Simulation summary

Rb2Se5 (space group No. 19) by DD-RSH-CAM with spin-orbit coupling → calculated E_gap 2.09 eV
jacobsite (manganese ferrite) by HSEsol → calculated E_gap 1.46 eV [measured: MnFe2O4 (Fd-3m): optical gap = 1.5 eV (nanostructure, 6 nm, diffuse reflectance)]
Mg2Zn4Se5Te (space group No. 8), -1% biaxial strain in the (100) plane by TM → calculated E_gap 1.25 eV
Cu2AgAu3 (space group P4/mmm) by DFT-HSE06 → calculated E_gap 0.00 eV
rock-salt uranium monoxide by vdW-DF-cx → calculated E_gap 0.00 eV
tetradymite (Bi2Te2S) (space group No. 166), +6.75% shear strain between [1-100] and [0001] by M06-SX → calculated E_gap 0.79 eV [measured: unstrained Bi2Te2S (R-3m): band gap = 0.22 eV (polycrystal, from the Seebeck coefficient against temperature)]
ZnGaAlAs2S (space group No. 156) by DFT-HSE06 → calculated E_gap 1.68 eV
ScInGa2N4 (space group No. 10), +1% uniaxial strain along [001] by rev-vdW-DF2 → calculated E_gap 0.67 eV
Ti2VMoC4 (space group R3m), (11-20) surface, 7.5 Å film by HSE12s → calculated E_gap 0.00 eV
AgAuCdSiSe4 (space group No. 82) by optB88-vdW → calculated E_gap 0.00 eV
Ag2Al2Te3Se (space group C2) by HSEsol → calculated E_gap 2.01 eV
BaMgPtO3 (space group No. 12) by DFT-PBEsol → calculated E_gap 0.93 eV
Pd3Bi2Se2 (space group C2/m), no spin by r²SCAN+rVV10 → calculated E_gap 0.00 eV [measured: Pd3Bi2Se2 (C2/m): band gap = 0 eV (a metal, no gap)]
copper(III) oxide (Cu2O3) (space group No. 206) by DFT-HSE06 → calculated E_gap 0.95 eV
BaPtSn2Ge (space group No. 107) by DFT-HSE06 → calculated E_gap 0.00 eV
Hg4SSe3 (space group R3m) by HSEsol → calculated E_gap 0.00 eV
C6H6O5S (space group No. 14) by DFT-HSE06 → calculated E_gap 3.88 eV
La4Mn3RuSi4 (space group P-4m2) by DFT-r2SCAN → calculated E_gap 0.00 eV
rock-salt LiBr (space group Fm-3m), on the r2SCAN structure by QSGW with the vertex → calculated E_gap 7.89 eV [measured: band gap = 7.6 eV (rock salt, mostly low-temperature values)]
CsBaCrCl6 (space group P312) by DFT-HSE06 → calculated E_gap 4.31 eV
Ba3W2O9 (space group No. 166) by SOGGA11 → calculated E_gap 3.04 eV
Ag3InF6 (space group No. 167) by DFT-r2SCAN → calculated E_gap 1.33 eV
Cs2Bi4O11 (space group No. 12) by DFT-HSE06 → calculated E_gap 1.72 eV
Mo2Co2PtNi (space group No. 123) by r²SCAN+rVV10 → calculated E_gap 0.00 eV
Ge3AsTe6 (space group No. 11) by DFT-HSE06 → calculated E_gap 0.00 eV
RbPb2Br5 (space group No. 140) by DFT-PBEsol → calculated E_gap 2.94 eV [measured: optical gap = 3.47 eV (polarized optical absorption edge)]
Ba3ZrTi2O9 (space group No. 38), -1% biaxial strain in the (001) plane by DFT-PBEsol → calculated E_gap 2.11 eV
barium diselenide (BaSe2) (space group No. 140) by PBEsol0 → calculated E_gap 2.31 eV
CaLaCuGaO5 (space group No. 8) by DFT-r2SCAN → calculated E_gap 0.77 eV
Cu2AuGeSe4 (space group No. 121) by DFT-r2SCAN → calculated E_gap 0.00 eV
YMnF7 (space group No. 14) by DFT-HSE06 → calculated E_gap 5.15 eV
KBaBiTeO6 (space group No. 146) by DFT-r2SCAN → calculated E_gap 1.99 eV